Computed values

CsLi3Cd2Te4 in I-4m2, tetragonal by HSE → calculated bandgap energy 2.40 eV
Tl2HgSiTe4 in I-42m, tetragonal by r2SCAN+rVV10 → calculated bandgap energy 0.62 eV
B2 PdCu in Pm-3m, cubic by GGA-PBE → calculated bandgap energy 0.00 eV [experimental value: band gap 0 eV (metallic, no gap)]
ThUAl6 in P-6m2, hexagonal by GGA-PBE → calculated bandgap energy 0.00 eV
Na2SrTa2O7 in I4/mmm, tetragonal by PBE0 → calculated bandgap energy 4.49 eV
ZrSiO4 in I41/amd, tetragonal by HSE → calculated bandgap energy 6.45 eV [experimental value: band gap 7.1 eV (estimate from synchrotron-excited luminescence spectra)]
InNb3O6 in Immm by r²SCAN → calculated bandgap energy 0.00 eV
3C-SiC in F-43m, at 5 GPa by GW (G0W0 from PBE) → calculated bandgap energy 2.21 eV [experimental value: SiC (3C, F-43m) at ambient pressure: band gap 2.39 eV]
LiTaMoO6 in R3, rhombohedral by DD-r2SCANH with spin-orbit coupling → calculated bandgap energy 4.39 eV
LaAlGeH in P3m1, trigonal by GGA-PBEsol → calculated bandgap energy 0.00 eV
Mg3Zn in Cmcm, orthorhombic by r²SCAN → calculated bandgap energy 0.00 eV
Cs2Po in Fm-3m, cubic by r²SCAN → calculated bandgap energy 1.82 eV
double perovskite Ba2ScTaO6 in Fm-3m, cubic by HSE → calculated bandgap energy 4.68 eV [experimental value: band gap 4.66 eV (powder, diffuse reflectance)]
Ag2PSe3 in R-3, rhombohedral by HSE → calculated bandgap energy 1.47 eV
Ca3La2Ge3O12 in Ia-3d, cubic by HSE → calculated bandgap energy 4.78 eV
Li2Mo3Ir15 in Cmcm by GGA-PBEsol → calculated bandgap energy 0.00 eV
Ag2FeSnSe4 in I-42m, tetragonal by r²SCAN → calculated bandgap energy 0.52 eV
MoPAs in Cmc21, orthorhombic by GGA-PBE → calculated bandgap energy 0.00 eV
bcc Ta by r²SCAN → calculated bandgap energy 0.00 eV [experimental value: band gap 0 eV (a metal, no gap)]
VSbO4 in Cc, start: r²SCAN by GW (G0W0 from r2SCAN) → calculated bandgap energy 2.81 eV
LiEu2ZnIn2 in P-6m2, hexagonal by r²SCAN → calculated bandgap energy 0.00 eV
CaMgSi in P63/mmc, hexagonal by r²SCAN → calculated bandgap energy 0.00 eV [experimental value: CaMgSi (Pnma): band gap 0.26 eV (photoemission)]
MgF6 in I4/mmm, tetragonal by DD-r2SCANH → calculated bandgap energy 9.30 eV
GdRh2Pb in Fm-3m by r²SCAN → calculated bandgap energy 0.00 eV
CsRbCl2 in Fm-3m by HSE → calculated bandgap energy 6.60 eV
YCuSeS in P21/c, monoclinic by HSE → calculated bandgap energy 1.71 eV
pyrite-type RuS2 by PBE0@PBE → calculated bandgap energy 2.15 eV [experimental value: band gap 1.4 eV]
Tl5S2Cl in I4/mcm, tetragonal by HSE → calculated bandgap energy 0.54 eV
PbPdF4 in I4/mcm, tetragonal by HSE → calculated bandgap energy 3.05 eV
Al3P2As in P3m1 by GGA-PBE → calculated bandgap energy 1.38 eV
Bi2Ni3Mn2O12 in R3, rhombohedral by r²SCAN → calculated bandgap energy 0.38 eV
PbZn4Sn3O12 in R3, rhombohedral by HSE → calculated bandgap energy 2.47 eV